DFT results

Q: What does r²SCAN give for Hf2Co3Ga in No. 194?
A: The mean spins with what they induce (Co) is 1.01 μB.

Q: What does r2SCAN+U give for K3MnO4 in No. 198?
A: The mean Bader basin volume (K) is 19.6 Å³, the mean Bader basin volume (Mn) is 7.9 Å³ and the mean Bader basin volume (O) is 17.9 Å³.

Task: estimate the r²SCAN result for Gd3Cu2ZnSb4 in No. 122 (remark: the magnetic order is undecided).
Answer: largest atomic moment 7.11 μB, magnetisation 0.39 T, size of the spin polarisation at Fermi level 20 % and lead of parallel spins over the best other order -9 meV per magnetic atom

Task: estimate the r²SCAN result for Sc4Sn2CN in No. 164.
Answer: electron phonon coupling lambda 0.31, three lowest branches share of lambda 31 %, superconducting temperature 0.00 K, superconducting temperature anisotropic 0.36 K, Sommerfeld coefficient with phonon enhancement 11 mJ/(K² mol of formula units) and states of both spins at Fermi level 0.46 per eV per atom

Task: estimate the r²SCAN result for Ta on Hf's site next to a vacancy of Hf in HfZrO4 in Pc (an ordered alloy) (remark: the host may rearrange around Ta_Hf–v_Hf(0)).
Answer: transition level above valence band (0/-1) 0.98 eV

Task: estimate the PBEsol result for primitive-mixed CuAu Cu2ZnSnS4 ((001) in-plane biaxial strain of -1.2%).
Answer: lowest optical phonon at the zone centre (negative if imaginary) 66.38 cm⁻¹

Q: What does r²SCAN give for SrZnSi in No. 12?
A: The quadrupole coupling size (Zn) is 6.42 MHz, the highest NQR line (Zn) is 1.80 MHz, the field gradient Vzz (Si) is 2.11 ×10²¹ V/m² and the field gradient's asymmetry (Si) is 0.31.

Q: What does r2SCAN+rVV10 give for BaMgGeS4 in No. 43?
A: The elastic constant (C11) is 68.5 GPa, the elastic constant (C12) is 26.2 GPa, the elastic constant (C13) is 22.6 GPa, the elastic constant (C22) is 49.3 GPa, the elastic constant (C23) is 28.3 GPa and the elastic constant (C33) is 78.3 GPa.

Experiment gives BaHo2PdO5 (P4/mbm) a volume of 13.84 Å³/atom (diffraction).
Q: What does r²SCAN give for BaHo2PdO5 in No. 127?
A: The volume is 14 Å³ per atom.

Task: estimate the r2SCAN+rVV10 result for TlLaTiO4 in No. 129.
Answer: energy of formation -3.0 eV per atom

Q: What does r²SCAN give for Y2Au4ZnAl3 in P-4m2?
A: The plasma frequency is 5.10 eV, the rms Fermi velocity is 6.61 ×10⁵ m/s, the resistivity times mean free path is 13.2 ×10⁻¹⁶ Ω m², the lowest plasma frequency is 3.87 eV, the highest plasma frequency is 5.62 eV and the resistivity times mean free path along best axis is 10.9 ×10⁻¹⁶ Ω m².

Q: What does r²SCAN give for BaMgCu2P2 in No. 164?
A: The lowest optical phonon at the zone centre (negative if imaginary) is 82.33 cm⁻¹.

Q: What does r²SCAN give for Sc2PdAl in P4/mmm?
A: The quadrupole coupling size (Pd) is 73.8 MHz, the highest NQR line (Pd) is 22.1 MHz and the field gradient Vzz (Al) is -0.02 ×10²¹ V/m².

Task: estimate the HSE06 result for monoclinic NaNiO2 (remark: without scattering by spins).
Answer: lattice thermal conductivity along a at 300 K by the Boltzmann equation in HSE06 11.59 W/(m K), lattice thermal conductivity along b at 300 K by the Boltzmann equation in HSE06 33.36 W/(m K), lattice thermal conductivity along c at 300 K by the Boltzmann equation in HSE06 7.75 W/(m K), mean lattice thermal conductivity with one isotope of each element at 300 K by the Boltzmann equation in HSE06 17.82 W/(m K) and lattice thermal conductivity in its best direction at 300 K by the Boltzmann equation in HSE06 33.36 W/(m K)

Task: estimate the r²SCAN result for CaPaNi2P2 in No. 164.
Answer: states at the Fermi level 0.56 per eV per atom

Task: estimate the Boltzmann equation in PET-MAD, on a structure that the potential relaxed and DFT didn't result for ZrTe4 in No. 11 (temperature: 300, grain: 50).
Answer: share of the lattice thermal conductivity that is tunnelling between modes at 300 K by the Boltzmann equation in a learned potential 3.92 %, share of the heat-carrying phonons' scattering that is by four-phonon collisions at 300 K by the Boltzmann equation in a learned potential 7.9 %, free path beyond which half of the heat is carried at 300 K by the Boltzmann equation in a learned potential 24.3 nm, lattice thermal conductivity along a at 300 K by the Boltzmann equation in a learned potential 0.92 W/(m K), lattice thermal conductivity along b at 300 K by the Boltzmann equation in a learned potential 3.33 W/(m K) and lattice thermal conductivity along c at 300 K by the Boltzmann equation in a learned potential 0.19 W/(m K)

Q: What does r2SCAN+rVV10 with HSE06 band edges give for a film of cubic V(110) on monoclinic Al2O3(100) (remark: this method failed a lab check: a barrier's change between two metals on one substrate)?
A: The electron barrier is 1.93 eV and the hole barrier is 4.71 eV.

Task: estimate the r2SCAN+SOC result for LiCuF4 in No. 14.
Answer: valence spin splitting 0.00 meV, valence spin splitting coefficient α 0.00 eV Å, conduction spin splitting 0.00 meV and conduction spin splitting coefficient α 0.00 eV Å

Q: What does PBEsol give for WPt3Cu2 in No. 123?
A: The lowest optical phonon at the zone centre (negative if imaginary) is 64.51 cm⁻¹, the resistivity from phonons at 300 K (in the basal plane) is 10.16 μΩ cm, the resistivity from phonons at 300 K (along c) is 15.96 μΩ cm, the electron-phonon coupling constant λ is 0.281 and the electrons' mean free path at 300 K is 9.663 nm.

Task: estimate the r2SCAN+rVV10 result for CsKNbCl6 in No. 163.
Answer: mean electron mass 12.00 electron masses

When S2As2O9 (P21/c) at ambient pressure is measured, the volume is 14.13 Å³/atom (diffraction).
Q: What does r2SCAN+D3(BJ)+SOC give for S2As2O9 in No. 14 (at 0.5 gigapascals)?
A: The volume is 13 Å³ per atom.

Q: What does HSE06 give for diffusion of interstitial Ge in wurtzite AlN (+4 charge state) (remark: In r2SCAN a form with the displaced host atom further from the guest, or the host further rearranged, lies up to 0.5 eV below the lowest compact form; this method missed its lab check)?
A: The migration barrier (within the (0 0 1) plane) is 2.50 eV.

Measurements on SnS (Pnma) find a smallest direct gap of 1.23 eV (20 K, photoreflectance). Measurements on SnS (orthorhombic, Pnma) find a density of 5.22 g/cm³ (298 K).
Q: What does r2SCANh give for alpha-SnS (spin-unpolarized)?
A: The computed least direct gap is 0.92 eV and the density is 4.86 g/cm³.

Q: What does r²SCAN give for MnGa2Al6 in No. 189?
A: The interband ε2 (3 eV) is 21 and the interband ε2 (5 eV) is 4.1.

Q: What does HSE06 give for Sr3ZnO in No. 221 (using the Ca3ZnO cell parameters)?
A: The computed band gap is 0.0 eV.

Task: estimate the HSE06+SOC result for CuGaS2 in No. 31.
Answer: undoped Seebeck coefficient (a, 600 K) -79 μV/K, undoped Seebeck coefficient (a, 900 K) -35 μV/K, undoped Seebeck coefficient (b, 600 K) -654 μV/K, undoped Seebeck coefficient (b, 900 K) -472 μV/K, undoped Seebeck coefficient (c, 600 K) -426 μV/K and undoped Seebeck coefficient (c, 900 K) -281 μV/K

Q: What does r2SCAN+rVV10 and r2SCAN give for BaSrMgAsP in No. 36?
A: The elastic constant (C44) is 26.3 GPa, the elastic constant (C55) is 34.3 GPa and the elastic constant (C66) is 35.7 GPa.

Q: What does PBEsol give for wurtzite-stannite MgCu2SiS4 ((001) in-plane biaxial strain of +0.5%)?
A: The static permittivity is 9.

Q: What does r²SCAN give for double perovskite Sr2NdBiO6(111) surface?
A: The surface energy is 1.1 J/m².

Task: estimate the r2SCAN+rVV10 result for Cs2MgPu2Se6 in No. 12.
Answer: nearest neighbours (Mg–Se) 2.80 Å, nearest neighbours (Pu–Se) 2.82 Å and nearest neighbours (Cs–Se) 3.58 Å

Task: estimate the r²SCAN result for Ba2N2F in No. 15 ((001) biaxial strain, ε∥ = +2%, ε⊥ = 0).
Answer: lowest optical phonon at the zone centre (negative if imaginary) 55.60 cm⁻¹

Task: estimate the r²SCAN result for MgZn2Se3 in No. 9.
Answer: elastic constant (C11) 98.3 GPa, elastic constant (C12) 43.5 GPa, elastic constant (C13) 36.0 GPa, elastic constant (C22) 98.6 GPa, elastic constant (C23) 37.0 GPa and elastic constant (C33) 104 GPa